Within GFN1-xTB (tight binding), AlB4P3As2 (R3m) is found to have a lowest optical-branch frequency at the BZ center (negative for an imaginary mode) of 50.75 cm-1.

tungsten molybdenum oxide (WMo7O24) (R3, no. 146) was studied in a switching path (energies and Berry phases in r²SCAN+U), where its intrinsic coercive field equals 15.9 MV/cm.

ScSeF (Cmcm, no. 63) was studied in the study of doping limits (r²SCAN, against HSE06's band edges), where its E_CBM − E_pin for n-type doping equals -0.17 eV and its p-type dopability limit above the valence band edge equals 0.28 eV.

Within PBEsol ΔSCF, scaled to measurement, SrCaBN2H (Pnma, no. 62) is found to have an estimated energy of the first Ce³⁺ 4f–5d absorption band of 2.34 eV.